## YNi2B2C (I4/mmm, polycrystal, 300 K)
Experimental results
resistivity: 50 μΩ cm

## CoSi (P213, film, 295 K)
Experimental results
resistivity: 142 μΩ cm